Computed values

## BaAu6Si2 in P4/mmm
r²SCAN results
ε_2 at 0.5 eV excluding the intraband (Drude) term: 32
ε_2 at 0.75 eV excluding the intraband (Drude) term: 25
ε_2 at 1 eV excluding the intraband (Drude) term: 19
ε_2 at 1.25 eV excluding the intraband (Drude) term: 12
ε_2 at 1.5 eV excluding the intraband (Drude) term: 11
ε_2 at 2 eV excluding the intraband (Drude) term: 13

## 1T-titanium(IV) telluride, under uniaxial strain of +0.5% in the [11-20] direction
HISS results
computed band gap: 0.00 eV
measured: unstrained TiTe2 (P-3m1): band gap = 0 eV (metallic, no gap)

## Sc2Zr in C2/c
r²SCAN results
Sc 3d contribution to N(E_F) in states per eV per Sc atom: 0.91
Zr 4d contribution to N(E_F) in states per eV per Zr atom: 1.01

## Cd4SbPBr2 in Pc
r²SCAN+rVV10 results
heat of formation: -0.40 eV/atom

## dimolybdenum trioxide in R-3c
r²SCAN results
remark: without scattering by electrons
BTE-calculated LTC along the a axis at 300 K using r2SCAN: 34.46 W/m·K
lattice thermal cond. κ_latt ∥ b (T = 300 K, r2SCAN, Boltzmann eq.): 34.46 W/m·K
c-axis lattice thermal conductivity at 300 K from the Boltzmann transport equation with r2SCAN: 48.45 W/m·K
direction-averaged phonon thermal conductivity of the isotopically pure crystal at 300 K from the Boltzmann transport equation with r2SCAN: 43.78 W/m·K
κ_L along the highest-κ direction at 300 K (r2SCAN, BTE): 48.45 W/m·K

## Ag2HgSnS3Te in Cm
HSE results
mean atomic volume: 26.9 Å^3/atom

## Y3ZnN in Pm-3m
r²SCAN results
density ρ: 5.31 g/cm³
decomposition energy (negative if stable): 54 meV per atom
atomisation energy per atom: 4.65 eV/atom
Fermi-level density of states: 0.47 per eV per atom

## SnGe4SiN8 in Pm, applied [100]–[010] shear of +1.8%
mBJ results
remark: doubtful
hole conductivity effective mass (directional harmonic mean): 8.820 m_e

## ZnBeTe2 in I-42d
r²SCAN+rVV10 shifted to the HSE06 gap results
long-wavelength refractive index: 2.68
electronic dielectric constant: 7.19
589 nm refractive index: 2.87
optical anisotropy Δn in the long-wavelength limit: 0.027
birefringence at 589 nm: 0.034
reciprocal dispersive power: 12

## InGa4P2Sb3 in R3m, under 4 GPa
r²SCAN results
remark: without LO-TO splitting
top zone-centre optical mode: 377 cm-1

## UHSe2 in R3m
r²SCAN+rVV10 shifted to the HSE06 gap results
computed blueshift of the absorption onset from the bandgap: 0.07 eV
direct absorption onset at α = 10 μm⁻¹: 1.89 eV
direct-transition absorption coefficient α(589 nm): 25 per μm
photovoltaic efficiency limit of a 0.5 μm film from direct optical transitions: 24.0 %

## glassy SiAlYOx (Si:Al:Y = 72:17:11)
HSE results
remark: a learned potential made the glass
computed bandgap with tail states: 5.701 eV

## ZrCuGaAl in Pmmm
r²SCAN results
Zr 4d contribution to N(E_F) in states per eV per Zr atom: 0.76
Cu 3d contribution to N(E_F) in states per eV per Cu atom: 0.13
Ga 4s contribution to N(E_F) in states per eV per Ga atom: 0.009
Ga 4p contribution to N(E_F) in states per eV per Ga atom: 0.15
Al 3p contribution to N(E_F) in states per eV per Al atom: 0.17

## K3Er3ZrSe8 in R-3m
r²SCAN+rVV10 results
Zr–Se nearest-neighbor distance: 2.73 Å
Er–Se nearest-neighbor distance: 2.82 Å
K–Se nearest-neighbor distance: 3.25 Å

## Sc3PdAu2In3 in P-62m
r²SCAN results
root mean square atomic displacement (Sc, ∥ c, 298 K): 0.082 Å
r.m.s. amplitude of thermal vibration of Sc transverse to the c-axis at T = 298 K: 0.096 Å
root mean square atomic displacement (Pd, ∥ c, 298 K): 0.098 Å
r.m.s. amplitude of thermal vibration of Pd transverse to the c-axis at T = 298 K: 0.089 Å
root mean square atomic displacement (Au, ∥ c, 298 K): 0.126 Å
r.m.s. amplitude of thermal vibration of Au transverse to the c-axis at T = 298 K: 0.078 Å

## C18H19F2FeN6O3S2 in Cc
optPBE-vdW results
remark: doubtful
mean atomic volume: 10.3 Å^3/atom